Crystal & Space group & System & Functional & Remark & Result & lab value \\
\hline
monoclinic Ca₃SbO₆ & C2/m, No. 12 & - & DFT (r2SCAN) & - & states at the Fermi level per eV per atom of its element (Ca 3d) 0.016; states at the Fermi level per eV per atom of its element (Sb 5s) 0.00; states at the Fermi level per eV per atom of its element (Sb 5p) 0.002; states at the Fermi level per eV per atom of its element (O 2p) 0.26 & - \\
W3MoTe6Se2 & P3m1 & holes & r2SCAN with spin–orbit coupling & The undoped crystal's own electrons and holes change the coefficient by 10 μV/K or more up to 10¹⁹ per cm³ at 300 K, up to 10¹⁹ at 600 K and up to 10²⁰ at 900 K, and the second set's often at heavier doping and lower temperature too. Those values, of which some even have their sign reversed, hang on the gap, and on giving electrons and holes the same relaxation time. r2SCAN usually makes a gap too narrow. HSE06 gives these bands a gap of 0.30 eV & Seebeck coefficient at 300 K (doping 1e+18 per cm³) 106 μV/K; Seebeck coefficient at 300 K (doping 1e+19 per cm³) 247 μV/K; Seebeck coefficient at 300 K (doping 1e+20 per cm³) 77 μV/K; Seebeck coefficient at 300 K (doping 1e+21 per cm³) 28 μV/K & - \\
Ta2W2Ru & I4/mmm & - & r2SCAN+rVV10 & doubtful: it includes the strain energy of another functional's geometry & formation energy -0.23 eV/atom & - \\
melt-quenched amorphous Ta₂₈.₅₇O₇₁.₄₃ (at.%) & - & arsenic-on-tantalum substitution (As_Ta), avg. over sites & hybrid DFT (HSE06) & this method missed its lab check; a learned potential made the glass; only 1 of 6 sites gave a value & vertical level above valence band (charge 0 to +1) -0.27 eV; vertical level below conduction band (charge 0 to +1) 5.06 eV & - \\
orthorhombic titanium disilicide (TiSi₂) & Pnma, No. 62 & - & DFT (r2SCAN) & - & bulk modulus 121 GPa & TiSi2 (Fddd): bulk modulus 148.9 GPa (single crystal, Hill average of Nakamura's measured elastic constants) \\
monoclinic C₁₁H₁₁ClN₂O₄ & P2₁, No. 4 & - & r2SCAN+rVV10 & - & volume 9.4 Å³/atom & - \\
orthorhombic TlSc₂F₇ & Cmmm, No. 65 & - & DFT (r2SCAN) & - & nearest neighbours (Sc–F) 2.04 Å; nearest neighbours (Tl–F) 2.86 Å & - \\
tetragonal Sr₂AgCuO₄ & P4/mmm, No. 123 & - & DFT (r2SCAN) & - & nearest neighbours (Cu–O) 1.90 Å; nearest neighbours (Ag–O) 2.17 Å; nearest neighbours (Sr–O) 2.65 Å & - \\
hexagonal zirconium monophosphide & P6₃/mmc, No. 194 & (0001) facet, terminated by a half-occupied layer of P over Zr & DFT (r2SCAN) & - & outer atoms move out from slab middle (P) -0.11 Å & - \\
orthorhombic BaSrMgAs₂ & Cmc2₁, No. 36 & at 1 GPa & DFT-PBEsol & doubtful & static dielectric constant 16.5 & - \\
orthorhombic ScAuO₃ & Cmmm, No. 65 & zinc-on-gold substitution (Zn_Au) (site 2 of 2), 1-in-6 replacement & DFT-PBEsol & - & net spin moment of the cell 1 μB; largest spin moment on one atom 0.143 μB & - \\
rhombohedral Na₃Y₃ThTe₈ & R3̄m, No. 166 & - & r2SCAN+rVV10 & - & electrons per atom (filled shells, Y 4d) 1.8; electrons per atom (filled shells, Th 6d) 2.4; electrons per atom (filled shells, Th 5f) 0.6; band centre from the valence band top (filled shells, Th 5f) -0.91 eV; electrons per atom (filled shells, Te 5s) 1.7; band centre from the valence band top (filled shells, Te 5s) -10.09 eV & - \\